How well do first-principles methods describe α-SnO (P4/nmm)?

Direct gap
- calculated, GW (G0W0 from HSE06): 3.11 eV
- calculated, optB88-vdW: 1.96 eV
- calculated, PBE+D3: 1.99 eV
- calculated, PBE: 1.93 eV
- calculated, PBE0: 3.34 eV
- calculated, LAK: 2.39 eV
- calculated, r²SCAN+SOC: 2.32 eV
- calculated, BLYP: 2.04 eV
- calculated, LDA: 1.98 eV
- calculated, revPBE: 1.83 eV
- calculated, HSE06: 2.58 eV
- calculated, LDA (VWN): 1.99 eV
- calculated, r2SCAN: 2.36 eV
- calculated, QSGW with the vertex: 3.17 eV
- lab: 2.5 eV (smallest direct gap)

Bulk modulus
- calculated, r²SCAN+U+rVV10: 46.2 GPa
- calculated, rVV10: 39.29 GPa
- calculated, PBEsol: 41 GPa
- calculated, PBE+D3(BJ): 40.75 GPa
- calculated, rev-vdW-DF2: 39.27 GPa
- calculated, r2SCAN: 37 GPa
- calculated, r²SCAN+rVV10: 46 GPa
- calculated, optB86b-vdW: 43.18 GPa
- calculated, optB88-vdW: 36.13 GPa
- calculated, LDA: 46.31 GPa
- lab: 35 GPa

Heat capacity at 300 K
- calculated, r²SCAN+rVV10, quasi-harmonic to first order, at constant pressure, with the electrons' part, if any: 43.6 J/(K mol SnO)
- calculated, r²SCAN+rVV10: 43.6 J/(K mol SnO)
- lab: 44.31 J/(mol K) (heat capacity, 298 K)
- lab: 10.59 cal/(mol K) (heat capacity, 298 K)
- lab: 10.6 cal/(mol K) (heat capacity, 298 K)

Lattice constant a
- calculated, rev-vdW-DF2: 3.846 Å
- calculated, MS2: 3.832 Å
- calculated, revPBE+D3: 3.835 Å
- calculated, HSE06: 3.8 Å
- calculated, r2SCAN: 3.808 Å
- calculated, HSE06+D3: 3.757 Å
- calculated, LDA: 3.767 Å
- calculated, r²SCANh: 3.793 Å
- calculated, r²SCAN+D3(BJ): 3.8 Å
- calculated, PBE0: 3.799 Å
- calculated, PBE: 3.867 Å
- calculated, vdW-DF-cx: 3.817 Å
- calculated, PBEsol: 3.805 Å
- calculated, AM05: 3.812 Å
- lab: 3.849 Å (296 K, diffraction)
- lab: 3.796 Å (litharge type (B10))
- lab: 3.802 Å (tetragonal)

Volume
- calculated, PET-OMat (a learned potential that was trained on PBE), at its own relaxed structure and not DFT's: 18.64 Å³/atom
- calculated, HSE06+D3: 16.43 Å³/atom
- calculated, r²SCANh: 17.84 Å³/atom
- calculated, r2SCAN: 17.9 Å³/atom
- calculated, r²SCAN+U: 17.9 Å³/atom
- calculated, PBEsol: 17.19 Å³/atom
- calculated, vdW-DF-C09: 17.7 Å³/atom
- calculated, r²SCAN+D3: 17.24 Å³/atom
- calculated, LDA: 16.67 Å³/atom
- calculated, rVV10: 18.71 Å³/atom
- calculated, HSE06: 18.12 Å³/atom
- calculated, PBE0: 18.14 Å³/atom
- calculated, PBE: 18.97 Å³/atom
- calculated, PBE+rVV10L: 17.86 Å³/atom
- lab: 17.48 Å³/atom (diffraction)
- lab: 17.46 Å³/atom (diffraction)
- lab: 18.13 Å³/atom (296 K, diffraction)